Simulation summary

With HISS, we obtain for monoclinic Sr2CdPBi [P21/m] (on the lattice of Sr2ZnPBi) a calculated band-gap energy of 0.87 eV. With DFT-r2SCAN, we obtain for trigonal MgTlBiCl6 [P312] a calculated band-gap energy of 4.00 eV. With DFT-HSE06, we obtain for FeSeO4 [Pnma] a calculated band-gap energy of 2.74 eV. With DFT-r2SCAN, we obtain for monoclinic Cd8SeS3Te4 [Pm] (at 4 GPa) a calculated band-gap energy of 0.50 eV. In the lab, AgInTe2 (I-42d) shows a band gap of 1.0 eV (bulk). Calculations on tetragonal AgInTe2 [I-42d] with HSEsol yield a calculated band-gap energy of 0.96 eV. With r2SCAN+rVV10, we obtain for C18H32CdN6O8 [C2] a calculated band-gap energy of 5.09 eV. With DFT-HSE06, we obtain for Bi2V3S6 [P63/mcm] a calculated band-gap energy of 0.00 eV. As measured, CsMgCl3 (P63/mmc) has a band gap of 8.5 eV. Calculations on cubic perovskite CsMgCl3 [Pm-3m] with DFT-HSE06 yield a calculated band-gap energy of 5.51 eV. Calculations on monoclinic Fe2PuCl8 [C2/m] with r2SCAN+U+rVV10 yield a calculated band-gap energy of 0.52 eV. Calculations on a (001) slab of triclinic Ca2MnN3 [P-1] (5.8 Å film) with DFT-PBEsol yield a calculated band-gap energy of 0.18 eV. With DFT-HSE06, we obtain for La2Si2As2P3H [P21] a calculated band-gap energy of 0.52 eV. As measured, MgTe (zincblende, F-43m) at ambient pressure has a band gap of 3.4 eV (direct, low temperature). Calculations on tetragonal MgTe [P42/mnm] (at 4 GPa) with DFT-HSE06 yield a calculated band-gap energy of 1.09 eV.